DFT results

Within DFT (r2SCAN), Br1 F3 Fr1 Sb1 (P-1, no. 2) is found to have a vibrational entropy (50 K) of 59.4 J/(mol K), a vibrational entropy (100 K) of 118.2 J/(mol K), a vibrational entropy (200 K) of 196.8 J/(mol K), a vibrational entropy (298 K) of 249.0 J/(mol K), a vibrational entropy (600 K) of 348.6 J/(mol K) and a vibrational entropy (1000 K) of 423.6 J/(mol K). amorphous B78H22 at 1.967 g/cm³ was studied in r²SCAN+rVV10 (remark: a learned potential made the glass; the alloy has partly unmixed), where its vibrational entropy at 300 K equals 0.744 k_B per atom and its zero-point energy equals 154 meV/atom. Within DFT (r2SCAN), Co₀.₆₁B₀.₂P₀.₁₉ glass (remark: a learned potential made the glass) is found to have a vibrational entropy at 300 K of 2.71 k_B per atom and a zero-point energy of 55.0 meV/atom. Within DFT (r2SCAN), Cd2 Eu1 Sn2 Yb1 (P3m1, no. 156) is found to have an energy above hull of 2 meV/atom, a cohesive energy of 2.75 eV/atom, a states at Fermi level of 0.24 per eV per atom, an unenhanced Sommerfeld coefficient of 3.36 mJ/(mol K²), a density of 8.16 g/cm³ and a formation energy with spin-orbit coupling of -0.606 eV/atom. Fe1 In1 Y1 (C2/m, no. 12) (at 2 GPa) was studied in PBEsol+DMFT, where its electronic heat capacity coefficient γ equals 14.751 mJ/(mol K²). HgBe2Te3 (Pmn21) was studied in r²SCAN+rVV10, harmonic, at constant volume, where its harmonic heat capacity at 298 K by r2SCAN equals 133.2 J/(mol K). SnMoSSe3 (Pm) was studied in PBEsol+DMFT, where its electronic heat capacity coefficient γ equals 4.122 mJ/(mol K²). Ni1 Pd1 W1 (Cmcm, no. 63) was studied in DFT (r2SCAN), where its energy above hull equals 52 meV/atom, its cohesive energy equals 5.59 eV/atom, its states at Fermi level equals 0.60 per eV per atom, its unenhanced Sommerfeld coefficient equals 4.23 mJ/(mol K²), its density equals 14.35 g/cm³ and its formation energy with spin-orbit coupling equals -0.006 eV/atom. Within DFT (r2SCAN), Cu1 In1 Sm1 (P-62m, no. 189) is found to have an energy above hull of 0.0 meV/atom, a states at Fermi level of 0.50 per eV per atom, an unenhanced Sommerfeld coefficient of 3.57 mJ/(mol K²) and a density of 8.37 g/cm³. Within DFT (r2SCAN), La3Pd3Au (C2/m) is found to have an energy above hull of 41 meV/atom, a cohesive energy of 4.77 eV/atom, a states at Fermi level of 0.70 per eV per atom, an unenhanced Sommerfeld coefficient of 11.55 mJ/(mol K²), a density of 8.99 g/cm³ and a formation energy with spin-orbit coupling of -0.843 eV/atom. Within r²SCAN+rVV10, BaMnC (P4/nmm) is found to have an energy above hull of 50 meV/atom, a cohesive energy of 4.51 eV/atom, a states at Fermi level of 0.30 per eV per atom, an unenhanced Sommerfeld coefficient of 2.16 mJ/(mol K²) and a density of 5.55 g/cm³. Within DFT (r2SCAN), Hf1 Si2 Zr2 (P4/mbm, no. 127) is found to have an energy above hull of 0.0 meV/atom, a cohesive energy of 6.33 eV/atom, a states at Fermi level of 0.72 per eV per atom, an unenhanced Sommerfeld coefficient of 8.50 mJ/(mol K²), a density of 7.50 g/cm³ and a formation energy with spin-orbit coupling of -0.911 eV/atom. Fe₀.₇₂B₀.₁₆Zr₀.₁₂ glass was studied in DFT (r2SCAN) (remark: a learned potential made the glass), where its vibrational entropy at 300 K equals 3.27 k_B per atom and its zero-point energy equals 44.7 meV/atom. Ag2 Bi1 Ge1 S4 (Pmn2₁, no. 31) was studied in r²SCAN+rVV10, where its energy above hull equals 119 meV/atom, its cohesive energy equals 3.36 eV/atom, its states at Fermi level equals 0.17 per eV per atom, its unenhanced Sommerfeld coefficient equals 3.12 mJ/(mol K²), its density equals 5.60 g/cm³ and its formation energy with spin-orbit coupling equals -0.206 eV/atom. Within PET-MAD, by thermodynamic integration, Cu1 Ge2 Zr2 (C2/m, no. 12) is found to have a melting point by a universal potential of 1768 K, a heat of fusion by a universal potential of 136.0 kJ/mol and a change of volume on melting by a universal potential of 6.3 %. layered LiCoO2 (R-3m) was studied in r²SCAN+U, where its vibrational entropy (50 K) equals 0.8 J/(mol K), its vibrational entropy (100 K) equals 5.6 J/(mol K), its vibrational entropy (200 K) equals 26.4 J/(mol K), its vibrational entropy (298 K) equals 50.0 J/(mol K), its vibrational entropy (600 K) equals 107.2 J/(mol K) and its vibrational entropy (1000 K) equals 155.2 J/(mol K). In experiments on it, the standard entropy is 52.44 J/(mol K) (298.15 K, adiabatic calorimetry). ZrCu2Si2 (I4/mmm) was studied in DFT (r2SCAN), where its energy above hull equals 0.0 meV/atom, its cohesive energy equals 5.06 eV/atom, its states at Fermi level equals 0.20 per eV per atom, its unenhanced Sommerfeld coefficient equals 2.35 mJ/(mol K²) and its density equals 6.40 g/cm³. Within PBEsol+DMFT, iron monosulfide (FeS) (P6₃/mmc, no. 194) is found to have an electronic heat capacity coefficient γ of 8.168 mJ/(mol K²). When FeS (P4/nmm) is measured, the Sommerfeld coefficient is 5.1 mJ/(mol K²) (at a low temperature, from the heat capacity, on a single crystal). Within DFT (r2SCAN), Ca3ScZr2As6 (C2/m) is found to have an energy above hull of 21 meV/atom, a cohesive energy of 4.64 eV/atom, a states at Fermi level of 0.21 per eV per atom, an unenhanced Sommerfeld coefficient of 6.0 mJ/(mol K²) and a density of 4.76 g/cm³. Zr2N2O (I4/mmm) was studied in DFT-PBEsol, where its lowest optical phonon at the zone centre (negative if imaginary) equals 164.2 cm⁻¹, its mean Grüneisen parameter at 300 K equals 0.126, its heat capacity at constant pressure at 300 K equals 93.30 J/(mol K) and its entropy at 298.15 K equals 94.45 J/(mol K). Within PBEsol+DMFT, the (11-20) surface of Nb4ZnSnC2 (P-6m2) (4.8 Å film) is found to have an electronic heat capacity coefficient γ of 13.712 mJ/(mol K²). C2 P1 S1 Sc4 (P-6m2, no. 187) was studied in DFT (r2SCAN), where its energy above hull equals 97 meV/atom, its cohesive energy equals 5.96 eV/atom, its states at Fermi level equals 0.15 per eV per atom, its unenhanced Sommerfeld coefficient equals 2.72 mJ/(mol K²) and its density equals 3.58 g/cm³. Within DFT (r2SCAN), Al4 Ir2 Rh1 Ti1 (R-3m, no. 166) is found to have an energy above hull of 94 meV/atom, a cohesive energy of 5.75 eV/atom, a states at Fermi level of 0.41 per eV per atom, an unenhanced Sommerfeld coefficient of 7.76 mJ/(mol K²), a density of 9.58 g/cm³ and a formation energy with spin-orbit coupling of -0.901 eV/atom. Cu1 Ni1 Sb2 (P-3m1, no. 164) was studied in DFT (r2SCAN), where its isochoric heat capacity (50 K) equals 37.2 J/(mol K), its isochoric heat capacity (100 K) equals 72.8 J/(mol K), its isochoric heat capacity (200 K) equals 91.6 J/(mol K), its isochoric heat capacity (298 K) equals 96.0 J/(mol K), its isochoric heat capacity (600 K) equals 98.8 J/(mol K) and its isochoric heat capacity (1000 K) equals 99.6 J/(mol K).